compound, space group, theory, remark, formation energy [eV per atom], measured
Rb3ErV2O8, P-3m1, DFT (PBEsol), not the ground state, -2.6, -
YSc4Zr, Amm2, r2SCAN meta-GGA, -, 0.0, -
CdIn2SnP4, P-42m, r²SCAN+rVV10, -, -0.2, -
La2GeBi, Cmcm, r²SCAN+rVV10, -, -1.0, -
SnSb2Te4, R-3m, optB86b-vdW, -, -0.2, "formation enthalpy -143.6 kJ/mol (powder, 298 K, EMF of concentration cells)"
Rh2ZrS5, P-1, r²SCAN+rVV10, -, -0.9, -
Al4NP2As, Pmm2, r²SCAN+SOC, -, -0.7, -
Mg2Au3, I4/mmm, r2SCAN meta-GGA, -, -0.5, -
CaNi35Zn44, P-1, r2SCAN meta-GGA, -, -0.2, -
Sr3La2N4, C2/m, r2SCAN meta-GGA, -, -1.0, -
Pb3SnTi2O9, P4mm, mBEEF, -, -2.2, -
TiNbAu6, C2/m, r2SCAN meta-GGA, -, -0.2, -
La3Ni8Rh, R-3m, r2SCAN meta-GGA, -, -0.3, -
NbOFBr2, C2, optB88-vdW, -, -2.4, -
Cs16Ag8Bi7AuCl48, I4/mmm, r2SCAN meta-GGA, -, -1.6, -
Ba3Nb9O14Br, P4mm, r2SCAN meta-GGA, -, -2.6, -